{"compound": "R-3c LaAlO3(10-14) on Fd-3m La2Hf2O7(110)", "method": "r2SCAN+rVV10 with HSE06 band edges", "valence band offset ΔEv (positive if lower in the substrate) [eV]": -0.147, "conduction band offset ΔEc (positive if lower in the substrate) [eV]": -0.808}
{"compound": "amorphous hafnium zirconium aluminum oxide (Zr/(Hf+Zr+Al) = 0.21, Al/(Hf+Zr+Al) = 0.17)", "method": "r2SCAN+rVV10", "remark": "a learned potential made the glass", "density [g/cm³]": 7.985, "Young's modulus (Y) [GPa]": 158.186, "average cation coordination number": 6.261, "avg. bond length [Å]": 2.083, "energy of formation ΔEf [eV atom⁻¹]": -3.642}
{"compound": "AgGaSeS", "space_group": "Cc, monoclinic", "system": "for T = 300 K", "method": "r2SCAN", "cubic anharmonic force as a percentage of the harmonic force at classical thermal displacements": 21, "four-phonon scattering as a percentage of all scattering of heat-carrying phonons": 28, "Wigner coherence term as a percentage of total κL": 16}
{"compound": "CaMgTi2O6", "space_group": "C2/c", "method": "r2SCAN", "energy above the convex hull [meV atom⁻¹]": 91, "E_coh [eV atom⁻¹]": 6.27, "density [g/cm³]": 3.10}
{"compound": "barium strontium magnesium fluoride Ba3SrMg4F16", "space_group": "Cm, monoclinic", "system": "holes in the valence band", "method": "r2SCAN+SOC", "remark": "The holes are so heavy that they may hop rather than move in bands, which the calculation assumes", "thermopower at 600 K for a doping level of 1e+18 cm⁻³ [uV/K]": 779, "thermopower at 600 K for a doping level of 1e+19 cm⁻³ [uV/K]": 581, "thermopower at 600 K for a doping level of 1e+20 cm⁻³ [uV/K]": 383, "thermopower at 600 K for a doping level of 1e+21 cm⁻³ [uV/K]": 188}
{"compound": "a-SiAlON (38.4 at.% Si, 4.3 at.% Al, 5.7 at.% O and 51.6 at.% N)", "method": "r2SCAN+rVV10", "remark": "a learned potential made the glass; this method failed its lab check; its conductivities tend to be low", "harmonic (Allen-Feldman) thermal conductivity at 100 K [W/m-K]": 0.502, "harmonic (Allen-Feldman) thermal conductivity at 150 K [W/m-K]": 0.824, "harmonic (Allen-Feldman) thermal conductivity at 200 K [W/m-K]": 1.08, "harmonic (Allen-Feldman) thermal conductivity at 250 K [W/m-K]": 1.27, "harmonic (Allen-Feldman) thermal conductivity at 400 K [W/m-K]": 1.61, "harmonic (Allen-Feldman) thermal conductivity at 500 K [W/m-K]": 1.73}
{"compound": "Pd-Cu compound Pd13Cu2", "space_group": "P-1, triclinic", "method": "r2SCAN", "remark": "metallic, and in good metals electrons carry most of the heat", "Pugh ratio (K/G)": 3.35, "longitudinal elastic wave velocity (vl) [km s⁻¹]": 4.69, "vt [km s⁻¹]": 2.17, "mean acoustic wave velocity [km s⁻¹]": 2.44, "Debye temperature [K]": 298, "theoretical minimum κL [W/m-K]": 0.84}
{"compound": "zinc niobium fluoride ZnNbF6", "space_group": "P312, trigonal", "method": "r2SCAN", "formation energy per atom [eV atom⁻¹]": -2.9}
{"compound": "GdScSn", "space_group": "I4/mmm", "method": "rMS-RPBEl", "DOS within ~0.2 eV of EF [states/eV per atom]": 0.604, "near-EF spin polarization [%]": 58.52, "maximum atom-resolved spin moment [μB]": 7.055}
{"compound": "La-Y-Cu-Zn compound LaYCuZn", "space_group": "F-43m, cubic", "method": "PBEsol+SOC", "lowest q = 0 optical phonon frequency ν_opt (minus sign if imaginary) [cm^-1]": 75.93}
{"compound": "MgHfTeO6", "space_group": "P-31c, trigonal", "method": "r2SCAN", "CBM effective mass [mₑ]": 0.61}
{"compound": "B2 RuAl", "space_group": "Pm-3m", "method": "r2SCAN", "resistivity ρ at 300 K [uOhm cm]": 7, "experiment": "resistivity 14.3 μΩ cm (polycrystal, 300 K, van der Pauw)"}
{"compound": "Nb2Mo2S7Se", "space_group": "Pm, monoclinic", "system": "neutral sulfur monovacancy (V_S) (site 1 of 7), 24-site supercell", "method": "rVV10", "DOS within ~0.4 eV of EF [states/eV per atom]": 0.563}
{"compound": "a-HfAlSiON (25.8 at.% Hf, 7.9 at.% Al, 6 at.% Si, 30.2 at.% O and 30.2 at.% N)", "method": "r2SCAN+rVV10", "remark": "a learned potential made the glass", "minimum thermal conductivity at 300 K (Cahill-Pohl model) [W/m-K]": 0.99, "high-temperature amorphous limit of thermal conductivity (Cahill–Pohl) [W/m-K]": 1.1, "compressional wave velocity [km s⁻¹]": 5.13, "S-wave velocity [km s⁻¹]": 2.77}
{"compound": "HfRh6Ga5", "space_group": "Cmmm", "method": "r2SCAN", "DOS at EF with SOC [per eV per atom]": 0.27}
{"compound": "zirconium cobalt nitride Zr3CoN", "space_group": "Cmcm, orthorhombic", "method": "r2SCAN+SOC", "spin-only magnetisation [T]": 0.11}
{"compound": "strontium cerium sulfide SrCe4S8", "space_group": "C2/m, monoclinic", "method": "HSE06", "largest sphere-integrated Ce moment magnitude [μB]": 0.97}
{"compound": "GdV0.125Ga0.875O3", "space_group": "Pnma", "system": "random alloy", "method": "HSE06", "calculated E_gap [eV]": 3.1}
{"compound": "hexagonal Ta3AlC2(0001)/rhombohedral KLaTe2(0001) interface", "method": "r2SCAN+rVV10", "shortest distance across the interface [Å]": 3.38, "interface dipole (ID) [eV]": 2.41}
{"compound": "tribarium diantimonide", "space_group": "P-3m1, trigonal", "method": "r2SCAN+rVV10", "formation energy per atom [eV atom⁻¹]": -1.3, "experiment": "Ba3Sb2 (phase not stated): formation enthalpy -733 kJ/mol, or -1.52 eV/atom"}
{"compound": "WB4", "space_group": "P63/mmc", "method": "PBE", "elastic stiffness constant C33 [GPa]": 970, "elastic stiffness constant C44 [GPa]": 156, "elastic stiffness constant C66 [GPa]": 216}
{"compound": "cadmium zinc sulfide CdZnS2", "space_group": "Pna2_1, orthorhombic", "system": "cadmium self-interstitial (Cd_i)", "method": "r2SCAN with HSE06 band edges", "unpaired electron number in the q = +2 state": 0.00, "unpaired electron number in the q = +1 state": 1, "unpaired electron number in the q = 0 state": 0.00}
{"compound": "Pu-Rh-Ga compound PuRhGa", "space_group": "P-62m, hexagonal", "method": "r2SCAN", "6d orbital population per Pu atom (occupied states)": 2.4, "EF-referenced center of mass of the occupied Pu 6d partial DOS [eV]": -2.84, "5f orbital population per Pu atom (occupied states)": 5.3, "EF-referenced center of mass of the occupied Pu 5f partial DOS [eV]": -1.12, "4d orbital population per Rh atom (occupied states)": 8.2, "EF-referenced center of mass of the occupied Rh 4d partial DOS [eV]": -2.73}
{"compound": "Ti2S", "space_group": "P-3m1", "method": "GFN1-xTB (tight binding)", "volume per atom [Å^3/atom]": 17, "experiment": "Ti2S (Pnnm): volume 14.72 Å³/atom (diffraction)"}